rhombohedral Mn$_{3}$PdGe$_{4}$ [R3, no. 146] by r²SCAN => formation energy from the elements -0.11 eV atom⁻¹
C4H4Li2O6 [C2] by r2SCAN with spin–orbit coupling => spin splitting ΔE$_{VB}$ 1 meV, spin splitting of the conduction band 0.00 meV
(1 0 1) tetragonal Ti$_{4}$Al$_{5}$ surface [I4/mmm, no. 139] by r²SCAN => work function 4.08 eV
SiAsS3 [C2/m], electrons by HSE06 with spin–orbit coupling => largest ratio of power factor to scattering time at 300 K 10 ×10¹⁰ W/(m K² s), largest ratio of power factor to scattering time at 600 K 23 ×10¹⁰ W/(m K² s), largest ratio of power factor to scattering time at 900 K 38 ×10¹⁰ W/(m K² s)
Zr2Zn [I4/mmm], (103) surface by r²SCAN => surface energy σ 1.67 J/m²
Na3MnGa3O8 [R-3m] by r2SCAN+U => shortest Mn–O bond length 1.92 angstrom, shortest Ga–O bond length 1.99 angstrom, shortest Na–O bond length 2.36 angstrom
orthorhombic AuPd$_{3}$In$_{2}$ [Amm2, no. 38] by r²SCAN => DOS within ~0.2 eV of E$_{F}$ 0.302 states/eV per atom, direction-averaged Drude plasma frequency 5.875 eV, orientationally averaged ρλ figure of merit 13.11 10⁻¹⁶ Ω m²
trigonal Rh$_{2}$Cd$_{3}$ [P$\bar{3}$m1, no. 164] by HSE12s => calculated energy gap 0.00 eV
tetragonal Pd$_{12}$SnSb$_{3}$ [P4/mmm, no. 123] by r²SCAN => number of electrons in occupied 4d states per Pd atom 9.4, occupied Pd 4d band centre relative to E$_{F}$ -3.15 eV, number of electrons in occupied 5s states per Sn atom 1.4, occupied Sn 5s band centre relative to E$_{F}$ -8.03 eV, number of electrons in occupied 5p states per Sn atom 2.4, occupied Sn 5p band centre relative to E$_{F}$ -4.57 eV
monoclinic Li$_{2}$CO$_{3}$ by HSE => calculated minimum direct band gap 7.42 eV; vs experimental value: optical gap 7.5 eV (roughly, between 7.1 and 7.6 eV by the onset's assumed shape, at 295 K, by reflection electron energy loss spectroscopy)
alpha-BaZn$_{2}$As$_{2}$, at 300 K by r²SCAN => single-grain lattice thermal conductivity κ$_{l}$ (a axis, 100 nm grain) 1.2 W/m-K, lattice thermal conductivity κ$_{L}$ of an individual 100 nm crystallite along the b axis 2.2 W/m-K, lattice contribution to the thermal conductivity along c within one grain of size 100 nm 1.3 W/m-K
(0 0 1) monoclinic Ni$_{5}$Ir surface [C2/m, no. 12] by r²SCAN => surface energy σ 2.57 J/m²